Simulation summary

Ba2YCu4O8 (Y-124) (space group Cmmm) by r²SCAN0, Reuss's bound, as under hydrostatic pressure -> bulk modulus 117 GPa; vs expt.: bulk modulus = 120 GPa (adiabatic)
BeZnSi2P4 (space group I-42m) by r²SCAN -> bulk modulus 98 GPa
MnMoTeO6 (space group P21212) by r²SCAN+U+rVV10 -> bulk modulus 67 GPa
IrAsP (space group P21) by r²SCAN -> bulk modulus 187 GPa
Sr5Ag4Zn intermetallic (space group P4/mmm) by r²SCAN -> bulk modulus 31 GPa
hafnium sulfide Hf2S3 (space group C2/m) by r²SCAN -> bulk modulus 91 GPa
yttrium scandium antimonide Y5Sc3Sb8 (space group R-3m) by r²SCAN+rVV10 -> bulk modulus 68 GPa
ScPdCuAu intermetallic (space group I-4m2) by r²SCAN -> bulk modulus 145 GPa
V3Ru (space group Fm-3m) by r²SCAN -> bulk modulus 241 GPa
Sc2IrZn (space group Fm-3m) by r²SCAN -> bulk modulus 128 GPa
palladium telluride Pd2Te (space group P63/mmc) by r²SCAN -> bulk modulus 119 GPa
NdOs4Sb12 (space group Im-3) by r²SCAN -> bulk modulus 110 GPa
magnesium aluminum boride MgAl2B2 (space group P-3m1) by r²SCAN+rVV10 -> bulk modulus 99 GPa
tantalum vanadium oxide TaVO5 (space group P4/n) by r²SCAN -> bulk modulus 53 GPa
yttrium rhodium silicide YRh2Si (space group P63/mmc) by r²SCAN -> bulk modulus 168 GPa
La5In2Si (space group Pbam) by r²SCAN -> bulk modulus 44 GPa
Y2RuAg (space group Fm-3m) by r²SCAN -> bulk modulus 96 GPa
CdSbP (space group R3m) by GGA-PBEsol -> bulk modulus 55 GPa
vacancy-ordered double perovskite cesium hexachlorotellurate (space group Fm-3m) by r²SCAN+rVV10 -> bulk modulus 16 GPa
TiO(IO3)2 (space group Cmc21) by r²SCAN+rVV10 -> bulk modulus 41 GPa
alpha-germanium monotelluride (space group R3m) by r²SCAN -> bulk modulus 32 GPa; vs expt.: bulk modulus = 35 GPa (synchrotron powder XRD in a diamond anvil cell)
calcium nickel scandium oxide CaNiSc4O8 (space group R3m) by r²SCAN+U -> bulk modulus 153 GPa
V6CoPd intermetallic (space group Pm-3) by r²SCAN -> bulk modulus 211 GPa
SrSi2 (strontium disilicide) (space group P-3m1) by GGA-PBEsol -> bulk modulus 59 GPa; vs expt.: SrSi2 (SrSi2 type, P4332): bulk modulus = 50.3 GPa